With GGA-PBEsol, we obtain for Zn4HgS4Te [R3m] a volume of 22.0 Å³/atom.

Calculations on dimagnesium silicide (Mg2Si) [P-62m] with HSE yield a calculated band gap of 0.00 eV. In the lab, Mg2Si (antifluorite, Fm-3m) shows a band gap of 0.77 eV (0 K).

Calculations on CB electrons in corundum-type dithulium trisulfide with r2SCAN+SOC yield a Seebeck coefficient at 900 K (doping 1e+18 per cm³) of -786 μV/K, a Seebeck coefficient at 900 K (doping 1e+19 per cm³) of -587 μV/K, a Seebeck coefficient at 900 K (doping 1e+20 per cm³) of -389 μV/K and a Seebeck coefficient at 900 K (doping 1e+21 per cm³) of -192 μV/K.

With r2SCAN+rVV10, we obtain for InYO2 [R-3m] a formation energy of -2.67 eV/atom.

With r2SCAN+SOC, we obtain for electrons in Cs2(N3)Br [P4/mbm] a highest power factor over relaxation time (with a coefficient of at least 100 microvolt per K, 300 K) of 3.7 ×10¹⁰ W/(m K² s) and a highest power factor over relaxation time (with a coefficient of at least 100 microvolt per K, 600 K) of 14 ×10¹⁰ W/(m K² s).

With r2SCAN+SOC, we obtain for ZrHfCa2N4 [P2/m] (remark: The undoped crystal's own electrons and holes change the coefficient by 10 μV/K or more up to 10¹⁸ per cm³ at 900 K, and the second set's often at heavier doping and lower temperature too. Those values hang on the gap, and on giving electrons and holes the same relaxation time. r2SCAN usually makes a gap too narrow. HSE06 gives these bands a gap of 1.37 eV) a undoped Seebeck coefficient with scattering by density of states (600 K) of -201 μV/K and a undoped Seebeck coefficient with scattering by density of states (900 K) of -210 μV/K.

With r2SCAN+rVV10, we obtain for Bi2AuBa6I3 [C2/m] an energy above hull of 29 meV/atom, a cohesive energy of 3.65 eV/atom, a density of 5.67 g/cm³ and a formation energy with spin-orbit coupling of -1.418 eV/atom.

Calculations on the (100) face of hafnium(IV) silicate (HfSiO4) [I4_1/amd] with the study of adsorption in HSE06+D4 (starting from r2SCAN+rVV10's structures) yield an adsorption energy of CO by HSE06+D4 of -0.55 eV.

With r2SCAN+rVV10, we obtain for C6H5CuN4O2S [P21/c] a nearest neighbours (Cu–N) of 1.91 Å.

With r2SCAN with hybrid band edges, we obtain for amorphous Al0.9P0.1O1.6 on a 4H-SiC substrate (remark: a learned potential made the glass; this method failed a lab check: barrier for electrons) an electron barrier of 1.355 eV.

With HSE, we obtain for Al on Zn's site next to Na on Zn's site in zinc-blende ZnS [F-43m] a binding energy (positive if they attract) (Al_Zn(+1) + Na_Zn(-1) → Al_Zn–Na_Zn(0)) of 0.50 eV.

Calculations on an Ag(100) contact to 1L WSe2 with r2SCAN+rVV10 with HSE06 band edges (remark: this method failed a lab check: a barrier's change between two contacts, against spectra) yield an electron barrier of 0.589 eV and a hole barrier of 1.16 eV.

Calculations on the ScGa2/Ge(110) interface with r²SCAN yield an interface energy of 0.56 J/m².

Calculations on IrRuYbSi2 [I-4m2] with r²SCAN yield a mean Bader basin volume (Yb) of 14.9 Å³, a mean Bader basin volume (Ru) of 18.9 Å³, a mean Bader basin volume (Ir) of 22.6 Å³ and a mean Bader basin volume (Si) of 12.8 Å³.

With r2SCAN with HSE06 band edges, we obtain for interstitial chlorine in RbZnH2Se2O6Cl [P2/c] (in the growth limit that most favours this defect) (remark: further charges may be stable) a formation energy with Fermi level at valence band top (charge +1) of 0.79 eV, a formation energy with Fermi level at valence band top (charge 0) of 2.57 eV and a formation energy with Fermi level at valence band top (charge -1) of 4.39 eV.

With r²SCAN, we obtain for Zr4V3WFe4 [Amm2] a mean Bader basin volume (Zr) of 15.1 Å³, a mean Bader basin volume (V) of 13.9 Å³, a mean Bader basin volume (W) of 23.1 Å³ and a mean Bader basin volume (Fe) of 16.9 Å³.

With r2SCAN+U, we obtain for MgMn2V4O12 [C2] a bulk over shear modulus of 2.91, a longitudinal sound speed of 5.86 km/s, a transverse sound speed of 2.85 km/s, a mean sound speed of 3.20 km/s, a Debye temperature of 404 K and a minimum lattice thermal conductivity of 1.2 W/(m K).

With r2SCAN+U+rVV10, we obtain for MnSrRb2Br6 [Fm-3m] an energy above hull of 59 meV/atom and a density of 3.76 g/cm³.

With rev-vdW-DF2, we obtain for InGa3Se3S [Pm] a calculated smallest direct gap of 0.581 eV.

Calculations on Nb3Ta2B6 [Cmmm] with r²SCAN yield a formation energy of -0.85 eV/atom.

With r²SCAN, we obtain for Al5InCa5 [P-6m2] an elastic constant (C11) of 89.2 GPa, an elastic constant (C12) of 22.8 GPa, an elastic constant (C13) of 20.5 GPa, an elastic constant (C33) of 89.8 GPa and an elastic constant (C44) of 17.5 GPa.

With r²SCAN, we obtain for gadolinium disilicate (Gd2Si2O7) [P2_1/c] a largest spin moment within a sphere of 6.86 μB and a best other order less best altermagnet of -0.8 meV per magnetic atom.

Calculations on Cs3H2F [Immm] (external pressure of 1.5 GPa) with r²SCAN yield a lowest optical phonon at the zone centre (negative if imaginary) of 45.25 cm⁻¹.

Calculations on dilead trioxide (Pb2O3) [P2_1/c] with r²SCAN yield a volume of 15.7 Å³/atom. Measurements on it find a volume of 15.28 Å³/atom (diffraction).